DFT results

Formula  Space group  Case  Method  Calculated smallest direct gap [eV]  observed
SrHSCl  P63mc  -  HLE16  5.756  -
Li5HF4  C2/m  -  hybrid DFT (HSE06)  7.926  -
C8H9NSe  P-1  -  HSEsol  2.881  -
Pd2TeSeO6  Cm  -1% uniaxial strain along [010]  DFT (LDA)  0.713  -
Rb2TaSBr5  I4mm  -  DD-r²SCANH  4.005  -
La3Li3Bi4  I-43d  -  GW (G0W0 from r²SCAN)  0.705  -
NaAsS2  R-3m  -  r²SCANh  2.413  NaAsS2 (P21/c): band gap = 2.23 eV
ordered In0.2Al0.8P0.8Sb0.2  R3m  ε = +3% along [11-20], all other strain components zero  M08-HX  3.524  -